r²SCAN+rVV10 run on Cs₃TlCu₂Br₈ (#164) finished: E_above_hull = 41 meV/atom, energy of cohesion = 2.96 eV per atom, volumetric mass density = 4.58 g/cm3, E_form (SOC) = -1.178 eV per atom
r²SCAN+rVV10 with HSE06 band edges run on In₂GeSe (#122), vacancy on the germanium sublattice (V_Ge), in the growth that favours it most (remark: further charges may be stable) finished: formation energy (charge +2, Fermi level at VBM) = 1.02 eV, formation energy (charge +1, Fermi level at VBM) = 1.38 eV, formation energy (charge 0, Fermi level at VBM) = 1.74 eV, formation energy (charge -1, Fermi level at VBM) = 2.37 eV, formation energy (charge -2, Fermi level at VBM) = 3.20 eV
HISS run on CaMg₂P₂O₈ (#147) finished: theoretical electronic band gap = 7.81 eV
PBEsol+DMFT at 600 K run on Nb₄Tc₂O₁₅ (#15), double counting: following, bands: pbesol, kelvin: 600 finished: magnetic-ion PDOS normalized to the total DOS at the poorer DMFT gap edge (0 when the gap is absent or determined by a wide band) = 0.00 %
r²SCAN run on Sc₈CuGa₂ (#12) finished: 4p orbital population per Ga atom (occupied states) = 2.9, band center ε_4p − E_F of occupied Ga states = -2.02 eV
r²SCAN+rVV10 run on C14H12O8S4 (P-1) finished: 3p orbital population per S atom (occupied states) = 3.7, barycentre of the filled part of the S 3p band referenced to the valence band edge E_v = -4.94 eV
r²SCAN run on Na₅AmNbP₄ (#9) finished: electric field gradient (EFG) V_zz at niobium nuclei = -3.40 ×10²¹ V/m², EFG asymmetry parameter η at the Nb site = 0.35, magnitude of the Nb quadrupole coupling constant = 26.3 MHz, position of the highest-frequency peak in the niobium NQR spectrum = 4.34 MHz
r²SCAN run on Ca2AgAu4Zn3 (P-4m2) finished: calcium 3d density of states at the Fermi energy per eV per calcium atom = 0.40, silver 4d density of states at the Fermi energy per eV per silver atom = 0.036, gold 5d density of states at the Fermi energy per eV per gold atom = 0.064, zinc 3d density of states at the Fermi energy per eV per zinc atom = 0.006
r²SCAN run on TiTaZn2 (P4/mmm) finished: volume-normalised absorption cross-section of a small spherical particle in water over 400–700 nm = 14 μm²/μm³, volume-normalised absorption cross-section of a small spherical particle in water over 700–1350 nm = 6.3 μm²/μm³
r²SCAN+rVV10 shifted to the HSE06 gap run on CsPuP₂S₇ (#14) finished: RI (long-wavelength limit) = 2.09, high-frequency dielectric constant = 4.36, real refractive index (589 nm) = 2.14, static electronic birefringence = 0.072, double refraction for 589 nm light = 0.085, Abbe number = 26
r²SCAN+rVV10 run on film of ScS(100) [Fm3̄m] on Cu₂SiS₃(010) [Cc] (remark: this method failed a lab check: work of separation) finished: W_sep = 1.10 J m-2
r²SCAN run on ordered Hf₀.₅Zr₀.₅Ru (#123) finished: first-neighbor distance r(Hf–Ru) = 2.81 Å, first-neighbor distance r(Zr–Ru) = 2.81 Å
r²SCAN+U run on Ba₂WF₈ (#12) finished: first-neighbor distance r(W–F) = 1.94 Å, first-neighbor distance r(Ba–F) = 2.57 Å
r²SCAN run on Ta₃Au₄ (#139) finished: ⟨ε_2^inter⟩ (800–2500 nm) = 36
r²SCAN with HSE06 band edges run on Ba₄Hf₃O₁₀ (#139), vacancy on the barium sublattice (V_Ba), site 4e at 0 0 0.3, in the growth that favours it most (remark: further charges may be stable) finished: formation energy (charge +2, Fermi level at VBM) = 4.24 eV, formation energy (charge 0, Fermi level at VBM) = 4.73 eV, formation energy (charge -1, Fermi level at VBM) = 4.77 eV, formation energy (charge -2, Fermi level at VBM) = 5.63 eV
r²SCAN run on InAl4P4As (R3m) finished: minimum optical phonon frequency ω_min at the Γ point (imaginary modes negative) = 51.84 cm^-1, orientation-averaged phonon thermal conductivity at 300 K = 37.50 W/m·K, κ_ph(300 K) perpendicular to the c axis = 48.13 W/m·K, average lattice thermal conductivity of the isotopically pure crystal at 300 K = 37.56 W/m·K
r²SCAN+rVV10 run on Tl₃Ce₃NpSe₈ (#166) finished: E_above_hull = 32 meV/atom, energy of cohesion = 4.67 eV per atom, volumetric mass density = 6.49 g/cm3, E_form (SOC) = -1.530 eV per atom
HSE run on hexagonal GaN, gallium-site carbon adjacent to nitrogen-site sulfur (C_Ga–S_N) finished: E_bind (isolated defects minus complex) for (C_Ga–S_N)[2+] from C_Ga[+] + S_N[+] = 0.49 eV, E_bind (isolated defects minus complex) for (C_Ga–S_N)[+] from C_Ga[+] + S_N[+] + e⁻ = 1.20 eV
r²SCAN run on LiTaFe₂Si₂ (#164) finished: maximum local magnetic moment = 2.28 Bohr magnetons, saturation magnetic polarisation J_s = 0.00 T, spin polarization ratio at the Fermi energy (absolute value) = 0.00 %, energy of the lowest non-ferromagnetic order relative to the ferromagnetic state = -94 meV per magnetic atom
r²SCAN run on V₃GaCN (#164) finished: mean Bader charge on vanadium atoms = 1.35 e, mean Bader charge on gallium atoms = -0.64 e, mean Bader charge on carbon atoms = -1.70 e, mean Bader charge on nitrogen atoms = -1.71 e
r²SCAN run on Fe₃Pd₂ (#139) (remark: the magnetic order is undecided) finished: maximum local magnetic moment = 3.17 Bohr magnetons, saturation magnetic polarisation J_s = 0.00 T, spin polarization ratio at the Fermi energy (absolute value) = 0.00 %, energy of the lowest non-ferromagnetic order relative to the ferromagnetic state = -1 meV per magnetic atom
GGA-PBEsol run on scheelite-type BaMoO₄, +1.5% biaxial strain in the (001) plane (remark: without LO-TO splitting) finished: maximum zone-center phonon frequency (no LO-TO splitting) = 888 cm^-1 [measured: unstrained BaMoO4 (I41/a): highest zone-centre phonon 892 cm⁻¹ (spontaneous Raman)]
r²SCAN+rVV10 run on amorphous Si50B45Al5 oxide (remark: a learned potential made the glass; the cells have voids; this method failed its lab check; its conductivities tend to be low) finished: Allen–Feldman κ at 100 K = 0.386 W/m·K, Allen–Feldman κ at 150 K = 0.526 W/m·K, Allen–Feldman κ at 200 K = 0.628 W/m·K, Allen–Feldman κ at 250 K = 0.706 W/m·K, Allen–Feldman κ at 400 K = 0.853 W/m·K, Allen–Feldman κ at 500 K = 0.912 W/m·K
SevenNet-l3i5 (machine-learned potential) run on Pd₂Ni (#139), +1% uniaxial strain along [001] (remark: doubtful: it relaxed to a cell whose proportions differ from the given one's by over 8%) finished: E(ε) − E(0) = 0.313 meV/atom, uniaxial stress (tension positive) = 0.707 GPa